Calculated properties

Formula	Symmetry	Case	Theory	Remark	Result	experiment
hexagonal LaSF	P6_3/mmc	-	PBEsol	-	frequency of the lowest Γ-point optical mode (negative values denote imaginary frequencies) 82.65 cm^-1; lattice thermal conductivity (κxx + κyy + κzz)/3 at 300 K 4.363 W m⁻¹ K⁻¹; phonon thermal conductivity perpendicular to the c-axis at 300 K 4.759 W m⁻¹ K⁻¹; c-axis κ_lat at 300 K 3.571 W m⁻¹ K⁻¹; Tr(κL)/3 at 300 K with zero isotopic mass variance 4.368 W m⁻¹ K⁻¹	-
tetragonal lanthanum scandium phosphide LaScP2	P4/mmm	-	PBEsol	-	frequency of the lowest Γ-point optical mode (negative values denote imaginary frequencies) 53.62 cm^-1	-
tetragonal Hf3Nb5Ru4 intermetallic	I4/mmm	uniaxial strain ε = +1% along [001]	r²SCAN	-	frequency of the lowest Γ-point optical mode (negative values denote imaginary frequencies) 78.19 cm^-1	-
tetragonal WPt8 intermetallic	I4/mmm	-	GFN1-xTB (tight binding)	-	frequency of the lowest Γ-point optical mode (negative values denote imaginary frequencies) 41.95 cm^-1	-
tetragonal aluminum niobium oxide AlNbO4	I4_1md	-	PBEsol	-	frequency of the lowest Γ-point optical mode (negative values denote imaginary frequencies) 64.88 cm^-1; average ε∞ 5.253; lattice thermal conductivity (κxx + κyy + κzz)/3 at 300 K 6.143 W m⁻¹ K⁻¹; phonon thermal conductivity perpendicular to the c-axis at 300 K 6.415 W m⁻¹ K⁻¹; c-axis κ_lat at 300 K 5.600 W m⁻¹ K⁻¹; Tr(κL)/3 at 300 K with zero isotopic mass variance 6.145 W m⁻¹ K⁻¹	AlNbO4 (C2/m): thermal conductivity = 2 W/(m K) (polycrystal, 90.6% dense, 298 K, laser flash with DSC heat capacity)
rhombohedral ordered BiTe0.5S0.5	R3m	-	HSE06	-	frequency of the lowest Γ-point optical mode (negative values denote imaginary frequencies) -84.89 cm^-1	-
β-Si3N4	P6_3/m	+2.25% shear deformation between [0001] and [1-100]	PBEsol	-	frequency of the lowest Γ-point optical mode (negative values denote imaginary frequencies) 174.1 cm^-1; average ε∞ 4.320; isotropically averaged refractive index n(λ → ∞) 2.079	unstrained Si3N4 (P63/m): electronic permittivity = 4; unstrained Si3N4 (β, P63/m): refractive index = 2.05 (at 589 nm, least principal value)
tetragonal BaIn2Ga2 intermetallic	I4/mmm	+1.2% isotropic strain within the (110) plane	PET-MAD-S 1.6 (machine-learned potential)	-	frequency of the lowest Γ-point optical mode (negative values denote imaginary frequencies) 60.17 cm^-1	-
cubic ordered InAs0.25P0.75	Pm-3m	uniaxial strain ε = +2% along [110]	PBEsol	-	frequency of the lowest Γ-point optical mode (negative values denote imaginary frequencies) 35.82 cm^-1	-
Pt4SiGe3	R3m	on the lattice of Sn4SiGe3	r²SCAN	doubtful: a control may not isolate what it is meant to, or may not be quite as described	frequency of the lowest Γ-point optical mode (negative values denote imaginary frequencies) 13.66 cm^-1	-
InAl3Sb4	P3m1	+3% biaxial strain in the (11-20) plane, other dimensions held	PBE0	-	frequency of the lowest Γ-point optical mode (negative values denote imaginary frequencies) 38.10 cm^-1	-
trigonal Mg2Al2S3Te2	P-3m1	-	BEEF-vdW	-	frequency of the lowest Γ-point optical mode (negative values denote imaginary frequencies) 27.89 cm^-1	-
monoclinic La4GaPS2	P2/m	-	PBEsol	-	frequency of the lowest Γ-point optical mode (negative values denote imaginary frequencies) 78.17 cm^-1	-
orthorhombic hafnium selenide Hf3Se	Cmcm	with the lattice vectors of Ti3Se	PBEsol	-	frequency of the lowest Γ-point optical mode (negative values denote imaginary frequencies) 91.17 cm^-1	-
monoclinic CaLi2SiSTe3	Cm	-	PBEsol	-	frequency of the lowest Γ-point optical mode (negative values denote imaginary frequencies) 60.96 cm^-1	-
InTi2C	R3m	on the lattice of MgTi2C	r²SCAN	-	frequency of the lowest Γ-point optical mode (negative values denote imaginary frequencies) 79.34 cm^-1	-
PdF4	Fdd2	+0.8% biaxial strain in the (001) plane	PBEsol	-	frequency of the lowest Γ-point optical mode (negative values denote imaginary frequencies) 36.25 cm^-1	-
AlB4N5	I-4	-	PET-MAD-S 1.6 (machine-learned potential)	-	frequency of the lowest Γ-point optical mode (negative values denote imaginary frequencies) 464.9 cm^-1; lattice thermal conductivity (κxx + κyy + κzz)/3 at 300 K 196.3 W m⁻¹ K⁻¹; phonon thermal conductivity perpendicular to the c-axis at 300 K 199.1 W m⁻¹ K⁻¹; c-axis κ_lat at 300 K 190.7 W m⁻¹ K⁻¹; Tr(κL)/3 at 300 K with zero isotopic mass variance 212.3 W m⁻¹ K⁻¹	-
cubic Ag7Sn intermetallic	Fm-3m	-	PBEsol	-	frequency of the lowest Γ-point optical mode (negative values denote imaginary frequencies) 68.26 cm^-1	-
kotulskite (PdTe)	-	uniaxial strain ε = +2.4% along [1-100]	HSE12	-	frequency of the lowest Γ-point optical mode (negative values denote imaginary frequencies) 66.50 cm^-1	-
LaRuOsSi2	I-4m2	-	PET-OMat-S (machine-learned potential)	-	frequency of the lowest Γ-point optical mode (negative values denote imaginary frequencies) 110.1 cm^-1	-
cubic NbC	-	uniaxial strain ε = +1.5% along [111]	r²SCAN	-	frequency of the lowest Γ-point optical mode (negative values denote imaginary frequencies) 500.1 cm^-1	-
monoclinic yttrium indium gallium nitride YIn4GaN6	C2/m	-	PBEsol	-	frequency of the lowest Γ-point optical mode (negative values denote imaginary frequencies) -100.2 cm^-1	-
rhombohedral niobium silver carbide Nb2AgC	R-3m	-	GAM	-	frequency of the lowest Γ-point optical mode (negative values denote imaginary frequencies) 68.56 cm^-1	-